Computed values

Hg2BeSeTe2 in Imm2, orthorhombic / mBJ / mean electron mass: 0.10 m_e
tetragonal PdO in P42/mmc, (100) surface / DFT (r2SCAN) / surface energy: 1.30 J/m2
Sr5Ge3 in I4/mcm / DFT (r2SCAN) / states at the Fermi level per eV per atom of its element (Sr 4d): 0.19 / states at the Fermi level per eV per atom of its element (Ge 4s): 0.006 / states at the Fermi level per eV per atom of its element (Ge 4p): 0.27
CaAu6Si2 in P4/mmm / DFT (r2SCAN) / field gradient Vzz (Ca): -0.97 ×10²¹ V/m² / field gradient's asymmetry (Ca): 0.00 / quadrupole coupling size (Ca): 0.956 MHz / highest NQR line (Ca): 0.205 MHz / field gradient's asymmetry (Si): 0.00
Fm-3m hafnium oxide (111) deposited on Fm-3m sodium fluoride (100) / r²SCAN+rVV10 with HSE06 band edges / valence offset (film less substrate): 3.31 eV / conduction offset (film less substrate): -0.0952 eV
AuTa in P4/nmm, tetragonal / DFT (r2SCAN) / plasma frequency: 6.53 eV / rms Fermi velocity: 6.49 ×10⁵ m/s / resistivity times mean free path: 8.49 ×10⁻¹⁶ Ω m² / lowest plasma frequency: 5.12 eV / highest plasma frequency: 7.14 eV / resistivity times mean free path along best axis: 7.02 ×10⁻¹⁶ Ω m²
Al2ScLi3C3(100) in Imm2, orthorhombic / DFT (r2SCAN) / surface energy: 1.13 J/m2
CrV3N4 in R-3m, rhombohedral / DFT (PBEsol) / spin polarisation near the Fermi level: 2.75 %
ordered Mg0.125Cd0.875Te in F-43m, cubic / r²SCAN+rVV10 / field gradient Vzz (Mg): 0.00 ×10²¹ V/m²
Li2GeSe2Te in Imm2, orthorhombic, (001) biaxial strain, ε∥ = +3%, ε⊥ = 0 / GLLB-SC / theoretical smallest direct gap: 1.979 eV
SnPb7Cs8O12(011) in Pm, monoclinic / DFT (r2SCAN) (remark: a learned potential puts a cut that couldn't be used 0.31 J/m² lower) / surface semilocal ionisation energy: 3.73 eV / surface semilocal electron affinity: 1.04 eV
PtRuCaSi2 in I-4m2, tetragonal / DFT (r2SCAN) / shear modulus: 89.7 GPa / Young's modulus: 221 GPa / Poisson ratio: 0.23 / density: 7.73 g/cm³ / hydrostatic bulk modulus: 136 GPa / universal anisotropy index: 0.23
FeMg2F6 in P4_2/mnm, tetragonal / r²SCAN+U / vibrational free energy (50 K): 56 meV/atom / vibrational free energy (100 K): 55 meV/atom / vibrational free energy (200 K): 46 meV/atom / vibrational free energy (298 K): 29 meV/atom / vibrational free energy (600 K): -63 meV/atom / vibrational free energy (1000 K): -241 meV/atom
lanthanum ditelluride in Pma2, orthorhombic / HSE06 + SOC / undoped Seebeck coefficient (a, 300 K): 161 μV/K / undoped Seebeck coefficient (a, 600 K): 140 μV/K / undoped Seebeck coefficient (a, 900 K): 129 μV/K / undoped Seebeck coefficient (b, 300 K): 115 μV/K / undoped Seebeck coefficient (b, 600 K): 74 μV/K / undoped Seebeck coefficient (b, 900 K): 56 μV/K
Pu2Cl5 in C2/c / r²SCAN+U / site moments (Pu): 5.15 μB
YSc2N3 in P-3m1, at 300 K / DFT (r2SCAN) / frequency below which heat is carried in 100 nm grains (50%): 167 cm-1 / frequency below which heat is carried in 100 nm grains (90%): 380 cm-1
AgSbTeO6 in P-31c, trigonal / r²SCAN + SOC (remark: The undoped crystal's own electrons and holes change the coefficient by 10 μV/K or more up to 10¹⁸ per cm³ at 600 K and up to 10²⁰ at 900 K, and the second set's often at heavier doping and lower temperature too. Those values, of which some even have their sign reversed, hang on the gap, and on giving electrons and holes the same relaxation time. r2SCAN usually makes a gap too narrow. HSE06 gives these bands a gap of 1.85 eV) / undoped Seebeck coefficient with scattering by density of states (600 K): -498 μV/K / undoped Seebeck coefficient with scattering by density of states (900 K): -323 μV/K
Cu2CdSnTe3S in Cm, (11-1) surface, ending in half a plane of Cd over Te, from the bulk band edges / hybrid DFT (HSE06) / surface ionization energy: 4.67 eV
Fm-3m iridium (111) contact on R-3c alumina (0001) / r²SCAN+rVV10 with HSE06 band edges (remark: this method failed a lab check: a barrier's change between two metals on one substrate) / electron barrier: 4.40 eV / hole barrier: 3.80 eV
GaLi5S4 in P2_1/m, monoclinic / DFT (r2SCAN) / nearest neighbours (Ga–S): 2.27 Å / nearest neighbours (Li–S): 2.38 Å
Ir2Sr3O7 in P2/c, monoclinic / hybrid DFT (HSE06) / theoretical band gap: 1.34 eV; vs measured: Ir2Sr3O7 (tetragonal Ruddlesden-Popper n=2, Ccce): band gap 0.13 eV (quoted earlier experiment)
ordered BaCaZnAs0.5P0.5Bi in Cm, monoclinic, in the Ba2Ca2Cd2AsPBi2 lattice / hybrid DFT (HSE06) / theoretical smallest direct gap: 0.713 eV
TlCuPaTe3 in Cmcm / r²SCAN+rVV10 / volume: 31.1 Å³/atom
WC-type MoN in P-6m2, +1.2% shear strain between [11-20] and [0001] / DFT (r2SCAN) (remark: without LO-TO splitting) / top optical phonon: 517 cm-1
BaAsSe3 in P2_1/c, monoclinic, phosphorus at the selenium position, 4e (0.36, 0.5, 0.27), under optimal growth conditions for forming this defect / r²SCAN+rVV10 with HSE06 band edges / formation energy with Fermi level at valence band top (charge +1): 1.97 eV / formation energy with Fermi level at valence band top (charge 0): 2.33 eV / formation energy with Fermi level at valence band top (charge -1): 3.56 eV
Ba2GeTe2Se2 in P2_1/m, monoclinic, tellurium-on-selenium antisite defect, in the growth environment that most promotes this defect / r²SCAN+rVV10 with HSE06 band edges / formation energy with Fermi level in mid gap: 0.38 eV
IrMgLi2(110) in P-43m, cubic, terminated by a half-occupied layer of Li over Li2Mg2Ir2 and, on the other side, terminated by a half-occupied layer of Li over Li4Mg2Ir2 / DFT (r2SCAN) / mean surface energy: 1.15 J/m² / mean tensile surface stress averaged over directions: 0.6 N/m
TiCrCeO6 in P4_2nm, tetragonal / r²SCAN+U / energy above hull: 182 meV/atom / density: 5.31 g/cm³
AlNaH3BP2O10 in C2/c, monoclinic / DFT (r2SCAN) / volume: 9.2 Å³/atom
Al2PdCa in Pnma, orthorhombic / DFT (r2SCAN) / volume: 19.8 Å³/atom
Pd4TiZr2As4 in Pm, monoclinic / DFT (r2SCAN) / electrons per atom (filled shells, As 4s): 1.6 / band centre from the Fermi level (filled shells, As 4s): -11.97 eV / electrons per atom (filled shells, As 4p): 3.7 / band centre from the Fermi level (filled shells, As 4p): -4.04 eV
AlRuCoTi in F-43m, cubic / DFT (r2SCAN) / bulk modulus: 216 GPa